Simulation summary

- R-3m RbHoO2 (0001)/P63/mmc MoTe2 (0001) interface: r2SCAN+rVV10 W_sep 0.295 J m-2, d_min (film–substrate) 3.97 angstrom, interface dipole barrier -2.58 eV
- NaB3O5 (sodium triborate) (space group P21/c, #14): revPBE unit-cell parameter a 9.484 angstrom, lattice constant b 11.162 angstrom, lattice parameter c 12.358 angstrom, lattice angle β 91.74 degrees
- Zn4B6O12Te (space group I-43m, #217), hole-type charge carriers: HSE06+SOC (remark: The holes are so heavy that they may hop rather than move in bands, which the calculation assumes) Seebeck coefficient at room temperature and a carrier concentration of 1e+18 cm⁻³ 779 uV/K, Seebeck coefficient at room temperature and a carrier concentration of 1e+19 cm⁻³ 581 uV/K, Seebeck coefficient at room temperature and a carrier concentration of 1e+20 cm⁻³ 383 uV/K, Seebeck coefficient at room temperature and a carrier concentration of 1e+21 cm⁻³ 187 uV/K
- Ti2CrMnIr2Al2 (space group P-4m2, #115): r2SCAN meta-GGA Neel temperature 471 K, T_ord (mean field) 661 K, θCW -286 K, magnon band width 133 meV, spin-wave velocity vsw (maximum) 53 km/s, minimum spin-wave velocity 40 km/s
- PtAuIn4 (space group P4/mmm, #123): r2SCAN meta-GGA colour parameter L* 78, a* coordinate in CIELAB color space 10, colour coordinate b* -11, C* 15
- PbCeBr6 (space group R-3, #148): r2SCAN+rVV10 shifted to the HSE06 gap n∞ 2.20, high-frequency dielectric constant ε∞ 4.82, index of refraction n for 589 nm light 2.59, zero-frequency electronic birefringence Δn(0) 0.006, birefringence at 589 nm 0.093, lowest photon energy with direct absorption coefficient α_dir ≥ 1 μm⁻¹ 2.20 eV
- P63/m PrBr3 (10-10)/P-3m1 CaMg2N2 (0001) interface: r2SCAN+rVV10 W_sep 0.237 J m-2, d_min (film–substrate) 2.83 angstrom, interface dipole barrier 0.393 eV
- BeAl2O4 (beryllium aluminate) (space group Pnma, #62): r2SCAN meta-GGA V/N 8.1 Å3/atom; vs lab value: volume 8.16 Å³/atom (diffraction)
- MnBe8Sn3Si4P16 (space group I-4, #82): r2SCAN meta-GGA (remark: the magnetic order is undecided) net magnetic moment μ 0.09 μB per atom
- TaTi2SiC4 (space group P3m1, #156), pressure: 4.5 GPa: PET-OMat-S (machine-learned potential) lowest ω_opt(Γ) (< 0 if imaginary) 91.43 cm^-1
- Ca3Sn2N2 (space group P21/m, #11): HSE06 hybrid DFT calculated energy gap including spin-orbit interaction 0.00 eV
- Na3Sc3MoO8 (space group C2/m, #12): r2SCAN+U distance to the convex hull 46 meV per atom, volumetric mass density 3.81 g/cc
- Ba6Ni5O15 (space group R32): r2SCAN+U B/G ratio 2.13, longitudinal speed of sound 5.35 km/s, shear-wave speed cs 2.87 km/s, average sound speed v_avg 3.21 km/s, Debye temperature (ΘD) 396 K, minimum lattice thermal conductivity κ_min 1.1 W/mK
- LiHf2ZrS6 (space group P-31m, #162), (0001) surface: r2SCAN meta-GGA workfunction 3.60 eV
- CsCuPo (space group C2/m): r2SCAN+rVV10 ΔHf -0.57 eV/atom
- CaLaIrGa (space group Amm2, #38): r2SCAN meta-GGA number of 4s electrons per gallium atom in filled states 1.4, gallium 4s band centre (filled states only, Fermi level at zero) -6.42 eV, number of 4p electrons per gallium atom in filled states 2.5, gallium 4p band centre (filled states only, Fermi level at zero) -2.19 eV
- CrAu3 (space group Pm-3m, #221): DFT (PBEsol) net magnetic moment μ 1.12 μB per atom
- P6/mmm YGa2 (0001)/I4/mmm Ba2SnO4 (001) interface, lattice match 2: r2SCAN+rVV10 (remark: this method failed a lab check: work of separation) W_sep 0.865 J m-2
- BaCuAg (space group P-6m2, #187): r2SCAN meta-GGA first-neighbor distance r(Cu–Ag) 2.66 angstrom, first-neighbor distance r(Ba–Cu) 3.47 angstrom
- Sr(N3)2 (strontium azide) (space group Fddd, #70): r2SCAN meta-GGA V/N 14.9 Å3/atom
- RbLiNd2S4 (space group Cmcm, #63): r2SCAN+rVV10 (remark: 4f levels left out) distance to the convex hull 0.0 meV per atom, volumetric mass density 4.11 g/cc
- NiAlSi (space group Cmce, #64): r2SCAN meta-GGA V/N 13.4 Å3/atom
- Cs3LaBr6 (space group C2/c, #15): r2SCAN+rVV10 ΔHf -2.17 eV/atom
- Ta4Al5 (space group I4/mmm, #139): r2SCAN meta-GGA colour parameter L* 74, a* coordinate in CIELAB color space 3, colour coordinate b* -2, C* 3
- BaAu2Se2 (space group I41/amd, #141): r2SCAN, harmonic r2SCAN wavenumber of the lowest Γ-point optical phonon (negative when imaginary) 23 cm^-1, highest q = 0 phonon frequency from the analytic part of the r2SCAN dynamical matrix 237 cm^-1, DFT (r2SCAN) frequency of the lowest-lying period-doubling lattice mode (imaginary taken as negative) -11 cm^-1, largest imaginary phonon frequency (r2SCAN, given as negative, 0 if none) -11 cm^-1, max. phonon freq. (r2SCAN) 247 cm^-1
- Li2MgZnN2 (space group R3m), +4.5% shear strain between [11-20] and [1-100]: r2SCAN meta-GGA mean nearest-neighbour (NN) spacing 2.079 angstrom, shortest center-to-vertex distance in the Zn coordination polyhedron 2.097 angstrom, maximum distance from Zn to its first-shell neighbors 2.452 angstrom
- Cmcm V2B3 (010) deposited on P21/c Ag2SiS3 (001): r2SCAN+rVV10 with HSE06 band edges (remark: this method failed a lab check: a barrier's change between two metals on one substrate) Schottky barrier to the conduction band 1.24 eV, Schottky barrier to the valence band 1.27 eV
- Sr2SnSbAs (space group P21/m, #11): r2SCAN+rVV10 vibrational contribution to the free energy at 50 K 19 meV per atom, vibrational contribution to the free energy at 100 K 12 meV per atom, vibrational contribution to the free energy at 200 K -16 meV per atom, vibrational contribution to the free energy at 298 K -56 meV per atom, vibrational contribution to the free energy at 600 K -223 meV per atom, vibrational contribution to the free energy at 1000 K -504 meV per atom
- SrZnMnF6 (space group P312, #149): r2SCAN+U saturation magnetisation μ_0M_s 0.44 T
- Cs2Li2VTe4 (space group C222, #21): r2SCAN+rVV10 ρλ figure of merit along the worst transport axis 528 ×10⁻¹⁶ Ω m², current spin polarization 100 %
- Nb2Ir2In (space group P4/mbm, #127): r2SCAN meta-GGA D(EF) with spin-orbit interaction 0.53 per eV per atom
- 2H-tungsten diselenide: HSE06 hybrid DFT (remark: without LO-TO splitting) maximum zone-center phonon frequency (no LO-TO splitting) 319 cm^-1; vs lab value: highest zone-centre phonon 310 cm⁻¹ (resonant Raman scattering)